Simulation summary

* Ca₂Cu₇Ga₃ (space group P2/m, No. 10): r2SCAN hull distance 0.0 meV/atom, energy of cohesion 3.58 eV per atom, DOS at the Fermi level 0.43 per eV per atom, unenhanced Sommerfeld coefficient γ 12.1 mJ/(mol K²), ρ_calc 6.54 g/cm3
* inverse Heusler Fe₂NiSi: r2SCAN hull distance 13 meV/atom, energy of cohesion 4.97 eV per atom, DOS at the Fermi level 0.43 per eV per atom, unenhanced Sommerfeld coefficient γ 4.08 mJ/(mol K²), ρ_calc 7.41 g/cm3
* Sc₃S₂ (space group R3̄c, No. 167): r2SCAN hull distance 97 meV/atom, energy of cohesion 5.20 eV per atom, DOS at the Fermi level 0.73 per eV per atom, unenhanced Sommerfeld coefficient γ 8.65 mJ/(mol K²), ρ_calc 3.32 g/cm3
* Cu₂CoTe₃ (space group C2/m, No. 12): r2SCAN hull distance 99 meV/atom, energy of cohesion 3.26 eV per atom, DOS at the Fermi level 0.38 per eV per atom, unenhanced Sommerfeld coefficient γ 5.34 mJ/(mol K²), ρ_calc 7.15 g/cm3, spin-orbit-corrected formation energy per atom -0.032 eV per atom
* Gd₂Ni₃Si₅ (space group Ibam, No. 72): r2SCAN hull distance 0.0 meV/atom, energy of cohesion 5.32 eV per atom, DOS at the Fermi level 0.25 per eV per atom, unenhanced Sommerfeld coefficient γ 5.8 mJ/(mol K²), ρ_calc 6.96 g/cm3
* Ca5Ir19Si12 (space group P-62m): r2SCAN hull distance 0.0 meV/atom, energy of cohesion 6.50 eV per atom, DOS at the Fermi level 0.30 per eV per atom, unenhanced Sommerfeld coefficient γ 25.6 mJ/(mol K²), ρ_calc 12.42 g/cm3, spin-orbit-corrected formation energy per atom -0.865 eV per atom
* Na2HfSnTe4 (space group P2/m): r²SCAN+rVV10 hull distance 19 meV/atom, energy of cohesion 3.67 eV per atom, DOS at the Fermi level 0.04 per eV per atom, unenhanced Sommerfeld coefficient γ 0.72 mJ/(mol K²), ρ_calc 5.91 g/cm3, spin-orbit-corrected formation energy per atom -0.861 eV per atom
* Rb2In2As3 (space group C2/m): r²SCAN+rVV10 hull distance 39 meV/atom, energy of cohesion 2.80 eV per atom, DOS at the Fermi level 0.09 per eV per atom, unenhanced Sommerfeld coefficient γ 1.54 mJ/(mol K²), ρ_calc 4.79 g/cm3
* LaAg₂GaGe (space group P4/nmm, No. 129): r2SCAN hull distance 54 meV/atom, energy of cohesion 3.74 eV per atom, DOS at the Fermi level 0.37 per eV per atom, unenhanced Sommerfeld coefficient γ 4.30 mJ/(mol K²), ρ_calc 7.84 g/cm3
* CaNiCuAl (space group R3m, No. 160): r2SCAN hull distance 70 meV/atom, energy of cohesion 3.88 eV per atom, DOS at the Fermi level 0.52 per eV per atom, unenhanced Sommerfeld coefficient γ 4.88 mJ/(mol K²), ρ_calc 4.22 g/cm3
* HfV₂Se₆ (space group C2/m, No. 12): r²SCAN+rVV10 hull distance 50 meV/atom, energy of cohesion 4.68 eV per atom, DOS at the Fermi level 0.27 per eV per atom, unenhanced Sommerfeld coefficient γ 5.85 mJ/(mol K²), ρ_calc 6.15 g/cm3, spin-orbit-corrected formation energy per atom -1.041 eV per atom
* LaIr3 (space group R-3m): r2SCAN hull distance 4 meV/atom, energy of cohesion 6.91 eV per atom, DOS at the Fermi level 0.81 per eV per atom, unenhanced Sommerfeld coefficient γ 7.64 mJ/(mol K²), ρ_calc 16.02 g/cm3, spin-orbit-corrected formation energy per atom -0.586 eV per atom; vs observed: Sommerfeld coefficient 11.52 mJ/(mol K²) (at a low temperature, from the heat capacity, on a polycrystal)
* LaCoAl (space group C2/m, No. 12): r2SCAN hull distance 52 meV/atom, energy of cohesion 4.40 eV per atom, DOS at the Fermi level 0.64 per eV per atom, unenhanced Sommerfeld coefficient γ 4.53 mJ/(mol K²), ρ_calc 6.18 g/cm3
* Ba3Nb2O7 (space group I4/mmm): r2SCAN hull distance 0.0 meV/atom, energy of cohesion 6.31 eV per atom, DOS at the Fermi level 0.23 per eV per atom, unenhanced Sommerfeld coefficient γ 6.5 mJ/(mol K²), ρ_calc 6.50 g/cm3
* ScCu₅Al₂ (space group P4/mmm, No. 123): r2SCAN hull distance 94 meV/atom, energy of cohesion 4.07 eV per atom, DOS at the Fermi level 0.33 per eV per atom, unenhanced Sommerfeld coefficient γ 6.16 mJ/(mol K²), ρ_calc 6.40 g/cm3
* C36 ScFe₂ (space group P6₃/mmc, No. 194): r2SCAN hull distance 8 meV/atom, energy of cohesion 4.61 eV per atom, DOS at the Fermi level 0.60 per eV per atom, unenhanced Sommerfeld coefficient γ 4.26 mJ/(mol K²), ρ_calc 5.96 g/cm3
* VCo₂Zn (space group Fm3̄m, No. 225): r2SCAN hull distance 0.0 meV/atom, energy of cohesion 4.05 eV per atom, DOS at the Fermi level 0.35 per eV per atom, unenhanced Sommerfeld coefficient γ 3.32 mJ/(mol K²), ρ_calc 8.34 g/cm3
* Ba₂GeTeSe₅ (space group Cmc2₁, No. 36): r²SCAN+rVV10 hull distance 87 meV/atom, energy of cohesion 3.89 eV per atom, DOS at the Fermi level 0.12 per eV per atom, unenhanced Sommerfeld coefficient γ 2.52 mJ/(mol K²), ρ_calc 5.35 g/cm3, spin-orbit-corrected formation energy per atom -1.168 eV per atom
* Sc₂Co₃Ni (space group R3̄m, No. 166): r2SCAN hull distance 0.0 meV/atom, energy of cohesion 4.82 eV per atom, DOS at the Fermi level 0.43 per eV per atom, unenhanced Sommerfeld coefficient γ 6.12 mJ/(mol K²), ρ_calc 6.59 g/cm3
* UIrPt₄ (space group F4̄3m, No. 216): r2SCAN hull distance 207 meV/atom, energy of cohesion 6.28 eV per atom, DOS at the Fermi level 0.88 per eV per atom, unenhanced Sommerfeld coefficient γ 12.48 mJ/(mol K²), ρ_calc 19.51 g/cm3, spin-orbit-corrected formation energy per atom -0.417 eV per atom; vs observed: Sommerfeld coefficient 45 mJ/(mol K²) (AuBe5 type, low-temperature C/T, below 2 K or extrapolated to 0 K)
* NiPt2Si2 (space group P-1): r2SCAN hull distance 103 meV/atom, energy of cohesion 5.64 eV per atom, DOS at the Fermi level 0.46 per eV per atom, unenhanced Sommerfeld coefficient γ 5.40 mJ/(mol K²), ρ_calc 11.87 g/cm3, spin-orbit-corrected formation energy per atom -0.548 eV per atom
* Ca₃Ag₈ (space group Im3̄m, No. 229): r2SCAN hull distance 38 meV/atom, energy of cohesion 2.86 eV per atom, DOS at the Fermi level 0.41 per eV per atom, unenhanced Sommerfeld coefficient γ 10.6 mJ/(mol K²), ρ_calc 6.69 g/cm3
* Mn₂Pd₇Au₂ (space group Imm2, No. 44): r2SCAN hull distance 87 meV/atom, energy of cohesion 4.04 eV per atom, DOS at the Fermi level 0.33 per eV per atom, unenhanced Sommerfeld coefficient γ 8.5 mJ/(mol K²), ρ_calc 11.91 g/cm3, spin-orbit-corrected formation energy per atom -0.224 eV per atom
* NbCuZnAl (space group Pmmm): r2SCAN hull distance 81 meV/atom, energy of cohesion 4.09 eV per atom, DOS at the Fermi level 0.40 per eV per atom, unenhanced Sommerfeld coefficient γ 3.76 mJ/(mol K²), ρ_calc 7.08 g/cm3
* LaIrAuSn₂ (space group P4/nmm, No. 129): r2SCAN hull distance 0.0 meV/atom, energy of cohesion 4.92 eV per atom, DOS at the Fermi level 0.49 per eV per atom, unenhanced Sommerfeld coefficient γ 5.85 mJ/(mol K²), ρ_calc 10.98 g/cm3, spin-orbit-corrected formation energy per atom -0.713 eV per atom
* PdCu₆Zn (space group P6̄m2, No. 187): r2SCAN hull distance 76 meV/atom, energy of cohesion 3.69 eV per atom, DOS at the Fermi level 0.31 per eV per atom, unenhanced Sommerfeld coefficient γ 5.92 mJ/(mol K²), ρ_calc 9.43 g/cm3
* TiNi₉Zn₂ (space group P4/mmm, No. 123): r2SCAN hull distance 6 meV/atom, energy of cohesion 4.36 eV per atom, DOS at the Fermi level 0.59 per eV per atom, unenhanced Sommerfeld coefficient γ 16.7 mJ/(mol K²), ρ_calc 8.78 g/cm3
* Y₃Ni₈Ag (space group R3m, No. 160): r2SCAN hull distance 18 meV/atom, energy of cohesion 4.69 eV per atom, DOS at the Fermi level 0.67 per eV per atom, unenhanced Sommerfeld coefficient γ 18.8 mJ/(mol K²), ρ_calc 8.07 g/cm3
* NbSeS (space group P6̄m2, No. 187): r²SCAN+rVV10 hull distance 19 meV/atom, energy of cohesion 5.29 eV per atom, DOS at the Fermi level 0.46 per eV per atom, unenhanced Sommerfeld coefficient γ 3.24 mJ/(mol K²), ρ_calc 5.41 g/cm3
* Ni₃Pt₇ (space group C2/m, No. 12): r2SCAN hull distance 22 meV/atom, energy of cohesion 5.47 eV per atom, DOS at the Fermi level 0.99 per eV per atom, unenhanced Sommerfeld coefficient γ 23.2 mJ/(mol K²), ρ_calc 18.15 g/cm3, spin-orbit-corrected formation energy per atom -0.083 eV per atom; vs observed: Pt0.7Ni0.3 (alloy, Fm-3m): formation enthalpy -7.238 kJ/mol (298 K, solid solution, from solid Pt and Ni)
* D0a TaNi₃: r2SCAN hull distance 0.0 meV/atom, energy of cohesion 5.82 eV per atom, DOS at the Fermi level 0.59 per eV per atom, unenhanced Sommerfeld coefficient γ 5.56 mJ/(mol K²), ρ_calc 12.36 g/cm3, spin-orbit-corrected formation energy per atom -0.341 eV per atom
* Cu3GaF8 (space group C2): r2SCAN hull distance 92 meV/atom, energy of cohesion 3.82 eV per atom, DOS at the Fermi level 0.23 per eV per atom, unenhanced Sommerfeld coefficient γ 6.5 mJ/(mol K²), ρ_calc 4.43 g/cm3